* Ca7IrN6 in Ibam, No. 72: HSE06 maximum absolute local magnetic moment on Ir (atomic-sphere integration) 0.94 μ_B, maximum absolute local magnetic moment on N (atomic-sphere integration) 0.21 μ_B
* KNbO3 in Cc: r2SCAN V/N 14.9 Å3/atom; vs expt.: KNbO3 (P4mm): volume = 12.98 Å³/atom (diffraction)